Calculations on GeSi₃ (Fmm2) (+1% strain applied along the [100] axis) with r²SCAN yield an energy relative to the unstrained cell of 1.126 meV/atom and a uniaxial stress, positive in tension of 1.689 GPa.
Calculations on BaAl6Ge2 (P4/mmm) (wavelength: 354, thickness: 10) with r²SCAN yield a least plasma energy over polarisations of 3.38 eV, a reflectance at 354 nm of 76 %, a plasmonic quality −ε1/ε2 at 354 nm of 1.15, a lightness L* of 82, a redness a* of 5 and a yellowness b* of -4.
Calculations on RuNbCN (R3m) with r²SCAN yield a shear modulus (Hill average) of 86.82 GPa, a Young's modulus (Hill average) of 234.8 GPa, an elastic constant C11 of 580.4 GPa, an elastic constant C12 of 218.8 GPa, an elastic constant C13 of 153.5 GPa and an elastic constant C33 of 308.5 GPa.
With r2SCAN+U, we obtain for CoZnO₂ (Pna2₁) a largest altermagnetic splitting of 0.03 eV, a mean altermagnetic splitting of 0.007 eV and a lead of the best altermagnetic order over the best other of 2.4 meV per magnetic atom.
Calculations on TlCl (Cmcm) with derived from a calculation of masses (PBEsol's bands fitted to HSE06's, with spin-orbit coupling) yield a limited density-of-states mass of the electrons in HSE06 of 0.56 mₑ.
Calculations on cubic Li₃Sb (+1.6% strain applied along the [110] axis) with GGA-PBEsol yield a volume of 17.3 Å³ per atom. When unstrained Li3Sb (Fm-3m) is measured, the volume is 17.75 Å³/atom (diffraction).
With HSEsol, we obtain for lonsdaleite (C) (P6₃/mmc) a calculated smallest direct gap of 6.314 eV. Measurements on C (diamond, Fd-3m) find a smallest direct gap of 7.3 eV (Γ25'v to Γ15c).
With r²SCAN, we obtain for NaSc3O2N2 (R-3m) a density of 3.92 g/cm³ and a cohesive energy of 6.20 eV/atom.
With r²SCAN, we obtain for CrMnCs₂O₄ (I4̄) a density of 4.86 g/cm³, an energy above competing phases of 28 meV/atom and a cohesive energy of 4.41 eV/atom.
Calculations on VO (Immm) with PBE+U yield a formation energy of -2.07 eV per atom. Measurements on VO (face-centred cubic, Fm-3m) find a formation enthalpy of -2.238 eV/atom (298 K).
Calculations on Mn₄MgSe₅ (Cmcm) with r2SCAN+rVV10 yield a calculated band gap of 1.47 eV.
With GGA-PBE, we obtain for LuRhAl5 (P4/mmm) a magnetic moment of 0.00 μB per atom.